Computed values

O6Sb2W in P-1, triclinic was studied in r2SCAN + spin-orbit coupling, where its S (undoped, highest-σ direction, 900 K) equals -456 μV/K, its intrinsic thermopower along the second most conductive direction at 900 K equals -872 μV/K and its intrinsic S at T = 900 K along the principal axis with the smallest σ equals 781 μV/K. Within DFT (r2SCAN), Cu5Si in P4/mmm is found to have a plasma frequency ω_p of 7.21 eV, a √⟨v_F²⟩ of 9.29 ×10⁵ m/s, a resistivity–mean free path product (ρλ) of 9.13 ×10⁻¹⁶ Ω m², a lowest Drude plasma frequency of 6.35 eV, an ω_p,max of 7.61 eV and a ρ_0λ along the best axis of 8.16 ×10⁻¹⁶ Ω m². Within a Pourbaix diagram (r2SCAN, with tabulated energies of ions and oxides), Au4N3Ti4 in R-3m, rhombohedral (pH: 7) is found to have a ΔG_pbx (pH 7, 1.23 V) of 2.63 eV atom⁻¹, a dissolved plus gaseous atom fraction on an O- and H-free basis (pH = 7, E = 1.23 V) of 27 % and a Pilling–Bedworth ratio for the O-containing solids formed at pH 7 and 1.23 V of 0.9. Ca3O18Rh2Se6 in R-3c, rhombohedral was studied in DFT (r2SCAN), where its NN Se–O separation equals 1.66 angstrom, its NN Rh–O separation equals 2.03 angstrom and its NN Ca–O separation equals 2.42 angstrom. Cu2IrSc3 in P-3m1, trigonal was studied in DFT (r2SCAN), where its hyperbolic bandwidth equals 0.00 eV and its average imaginary part of the interband relative permittivity (800–2500 nm) equals 28. Na2BaMg(PO4)2 in P-3m1 was studied in DFT (r2SCAN), where its Ba quadrupolar coupling constant C_Q (absolute value) equals 73.9 MHz, its highest zero-field quadrupole resonance frequency of the Ba nuclei equals 37.0 MHz, its V_zz(Mg) equals 0.024 ×10²¹ V/m², its η of the EFG at Mg equals 0.00, its Mg quadrupolar coupling constant C_Q (absolute value) equals 0.113 MHz and its highest zero-field quadrupole resonance frequency of the Mg nuclei equals 0.034 MHz. BaCd2 in Fd-3m, cubic was studied in LAK, where its V/N equals 34 Å3/atom. Mg2LaPt2 in I4/mmm was studied in SevenNet-l3i5 (machine-learned potential) (remark: without LO-TO splitting), where its top zone-centre optical mode equals 336 cm^-1. Within DFT (r2SCAN), Au5Mg4Sn in P4/mmm, tetragonal is found to have a plasma frequency ω_p of 6.81 eV, a √⟨v_F²⟩ of 11.1 ×10⁵ m/s, a resistivity–mean free path product (ρλ) of 12.4 ×10⁻¹⁶ Ω m², a lowest Drude plasma frequency of 6.29 eV, an ω_p,max of 7.06 eV and a ρ_0λ along the best axis of 11.7 ×10⁻¹⁶ Ω m². Zr3O in P6322 (at 600 K) was studied in DFT (r2SCAN) (remark: metallic, and in good metals electrons carry most of the heat; by r2SCAN, their part is 6.6 W/(m K) at 300 K; the lattice part leaves out scattering by electrons, so may be too high), where its κ_L equals 5.7 W m⁻¹ K⁻¹, its phonon thermal conductivity of the isotopically pure crystal equals 6.0 W m⁻¹ K⁻¹, its phonon thermal conductivity for a grain size of 100 nm equals 4.6 W m⁻¹ K⁻¹, its thermal diffusivity of the lattice equals 2.6 mm²/s, its volumetric heat capacity at constant volume equals 2.24 MJ/(m³ K) and its anharmonic linewidth/frequency (heat-capacity-weighted, %) equals 1.5. Within DFT (r2SCAN), AlCa4 in Ibam, orthorhombic is found to have a worst-axis ρ_0λ of 30.3 ×10⁻¹⁶ Ω m² and a spin polarization of the current of 7 %. AgNPaSb in P4/nmm, tetragonal was studied in DFT (r2SCAN), where its σ_abs/V for a small spherical nanoparticle in water at λ = 400–700 nm equals 15 μm²/μm³ and its σ_abs/V for a small spherical nanoparticle in water at λ = 700–1350 nm equals 3.0 μm²/μm³. Within DFT (r2SCAN), cubic perovskite barium metasilicate in Pm-3m, cubic is found to have a V/N of 11 Å3/atom. Within PET-OMAD-S (machine-learned potential), AgSe2Y in C2/m, monoclinic is found to have a V/N of 25 Å3/atom. Within r2SCAN + spin-orbit coupling, holes in LaMg2N4Ta in Pmn21, orthorhombic is found to have a thermoelectric power at 300 K and a carrier density of 1e+18 cm⁻³ of 638 μV/K, a thermoelectric power at 300 K and a carrier density of 1e+19 cm⁻³ of 440 μV/K, a thermoelectric power at 300 K and a carrier density of 1e+20 cm⁻³ of 247 μV/K and a thermoelectric power at 300 K and a carrier density of 1e+21 cm⁻³ of 88 μV/K. Y2HfS5 in Pnma (at 600 K) was studied in DFT (r2SCAN), where its phonon frequency below which 50% of the heat is carried equals 47 cm^-1 and its phonon frequency below which 90% of the heat is carried equals 131 cm^-1. Within DFT (r2SCAN), AsCu5Sn in P4/mmm, tetragonal is found to have an interband contribution to ε_2 at 0.5 eV of 59, an interband contribution to ε_2 at 0.75 eV of 39, an interband contribution to ε_2 at 1 eV of 22, an interband contribution to ε_2 at 1.25 eV of 16, an interband contribution to ε_2 at 1.5 eV of 13 and an interband contribution to ε_2 at 2 eV of 12. S2Sc3Si in Immm, orthorhombic (ε_biax = -0.5% in the (001) plane) was studied in DFT (LDA), where its electronic density of states near the Fermi level (within about 0.2 eV) equals 0.320 states/eV per atom. Within DFT (PBEsol), MgVN2 in R-3m is found to have a B_0 of 224 GPa. The Cu vacancy in Ba3Cs2Cu2S10Sb2 in C2/m, monoclinic (in the growth limit that most favours this defect) was studied in r2SCAN+rVV10 with HSE06 band edges (remark: further charges may be stable; From another starting structure this defect rearranged the whole cell, so a lower form exists, its energies are upper limits, and its levels may be wrong), where its formation energy (E_F = E_g/2) equals -0.24 eV. Cu3GeLa4 in Pmm2, orthorhombic was studied in DFT (r2SCAN), where its theoretical band gap equals 0.0 eV. Bi3Rh4SnSr2 in P-4m2, tetragonal was studied in DFT (r2SCAN), where its NN Rh–Bi separation equals 2.69 angstrom, its NN Rh–Sn separation equals 2.69 angstrom and its NN Sr–Bi separation equals 3.53 angstrom. Within r2SCAN with HSE06's shift, non-crystalline B2O3-Al2O3-GeO2-SiO2 (19.8 mol% Al2O3, 19.8 mol% GeO2 and 14.9 mol% SiO2, balance B2O3) (remark: a learned potential made the glass) is found to have a theoretical band gap energy by the Tauc method of 6.25 eV and a n at 633 nm of 1.512. Ru3S8 in R-3 was studied in DFT (r2SCAN), where its unscreened free-electron (Drude) plasma energy equals 1.92 eV, its minimum unscreened plasma energy over polarizations equals 1.86 eV, its lowest plasmon energy equals 23.09 eV, its solar energy absorption of an opaque layer equals 65 %, its T_vis of a 10 nm film equals 42 % and its hyperbolic bandwidth equals 0.00 eV.